First-principles data

formula & symmetry & case & functional & remark & result & experiment \\
\hline
Ta2Pb & I4/mmm & - & MS-B86bl & - & DOS within ~0.2 eV of E_F 0.422 states/eV per atom; mean Fermi speed 5.408 10⁵ m/s & - \\
GaNi7As2 & I4/mmm, tetragonal & - & r²SCAN & - & DOS within ~0.2 eV of E_F 0.438 states/eV per atom & - \\
TaMo5W3 & Imm2 & - & LAK & - & DOS within ~0.2 eV of E_F 0.402 states/eV per atom & - \\
W2C3 & P63/mmc & - & vdW-DF-cx & - & DOS within ~0.2 eV of E_F 0.172 states/eV per atom & - \\
Sn2Cd2Sr3 & Immm, orthorhombic & - & PBEsol & - & DOS within ~0.2 eV of E_F 0.534 states/eV per atom & - \\
Cu3CoMg4 & P4/mmm, tetragonal & - & LDA & - & DOS within ~0.2 eV of E_F 0.498 states/eV per atom; spin polarization near E_F -21.55 %; highest spin magnetic moment among all atomic sites 0.771 Bohr magnetons & - \\
MoNi2Ga & P4/mmm & on the lattice of MoNi2Al & BLYP & - & DOS within ~0.2 eV of E_F 0.916 states/eV per atom & - \\
Co5WNb2 & Imm2, orthorhombic & - & r2SCAN+rVV10 & - & DOS within ~0.2 eV of E_F 1.087 states/eV per atom & - \\
cubic lutetium dihydride & - & sheared by +1.5% between the [001] and [110] axes & AM05 & - & DOS within ~0.2 eV of E_F 0.191 states/eV per atom; mean Fermi speed 7.237 10⁵ m/s; strain energy per atom 0.547 meV/atom; shear stress τ 1.173 GPa & - \\
AlIn4N3As2 & Cm, monoclinic & - & r2SCAN+SOC & - & DOS within ~0.2 eV of E_F 0.063 states/eV per atom & - \\
WMoSiGe3 & Cm & - & rev-vdW-DF2 & - & DOS within ~0.2 eV of E_F 0.190 states/eV per atom & - \\
ordered Ta2Ga0.5Al0.5C & P-6m2, hexagonal & - & r2SCAN-L & - & DOS within ~0.2 eV of E_F 0.345 states/eV per atom & - \\
NiCuTi4 & P4/mmm, tetragonal & pressurized to 8 GPa & r²SCAN & - & DOS within ~0.2 eV of E_F 0.579 states/eV per atom & - \\
InCuSn2 & P4/mmm, tetragonal & - & PBEsol & - & DOS within ~0.2 eV of E_F 0.430 states/eV per atom; isotropic shear modulus μ (Hill approximation) 4.27 GPa; Hill Young's modulus E_H 12.53 GPa; elastic modulus C11 67.06 GPa; elastic modulus C12 66.75 GPa; elastic modulus C13 58.87 GPa & - \\
NiPt & R-3m, rhombohedral & (11-20)-plane biaxial strain: -1% & r2SCAN+rVV10 & - & DOS within ~0.2 eV of E_F 0.637 states/eV per atom; mean Fermi speed 5.373 10⁵ m/s; spin polarization near E_F -45.81 %; highest spin magnetic moment among all atomic sites 0.963 Bohr magnetons; strain energy per atom 3.566 meV/atom; mean in-plane normal stress in the tension-positive convention -4.286 GPa & unstrained Ni0.5Pt0.5 (alloy, Fm-3m): ordered moment = 0.28 μB (for Ni, magnetic diffuse neutron scattering) \\
W3Ti & Ama2 & on the lattice of W3Mo & optB88-vdW & doubtful & DOS within ~0.2 eV of E_F 0.923 states/eV per atom & - \\
Al3PtCo4 & P4mm, tetragonal & - & MS1 & - & DOS within ~0.2 eV of E_F 0.506 states/eV per atom; spin polarization near E_F -33.07 %; highest spin magnetic moment among all atomic sites 2.018 Bohr magnetons & - \\
YHfPt2 & P4/mmm & - & HSE06 & doubtful & DOS within ~0.2 eV of E_F 0.503 states/eV per atom & - \\
VMo2Se6 & C2/m, monoclinic & - & TASK & - & DOS within ~0.2 eV of E_F 0.389 states/eV per atom; spin polarization near E_F 47.45 %; highest spin magnetic moment among all atomic sites 1.329 Bohr magnetons & - \\
Ir3Se2Te4 & C2/m & - & r2SCAN+D3(BJ)-ATM+SOC & - & DOS within ~0.2 eV of E_F 0.179 states/eV per atom & - \\
Ti3AlC & Pm-3m & +1.2% biaxial strain in the (001) plane & mBEEF & - & DOS within ~0.2 eV of E_F 0.592 states/eV per atom; strain energy per atom 4.255 meV/atom; mean in-plane normal stress in the tension-positive convention 3.975 GPa & - \\
Sn2NiCuAg4 & Pm, monoclinic & -0.5% axial strain in the [100] direction & BLYP & doubtful: it relaxed to a cell whose proportions differ from the given one's by over 8% & DOS within ~0.2 eV of E_F 0.394 states/eV per atom; strain energy per atom 0.030 meV/atom; uniaxial tensile stress (negative in compression) -0.114 GPa & - \\
MgZn8 & I4/mmm & - & r2SCAN+D3(BJ) & - & DOS within ~0.2 eV of E_F 0.277 states/eV per atom & - \\
GaCo3Fe2 & Cmmm, orthorhombic & - & vdW-DF-cx & - & DOS within ~0.2 eV of E_F 0.514 states/eV per atom; spin polarization near E_F -20.95 %; highest spin magnetic moment among all atomic sites 2.698 Bohr magnetons & - \\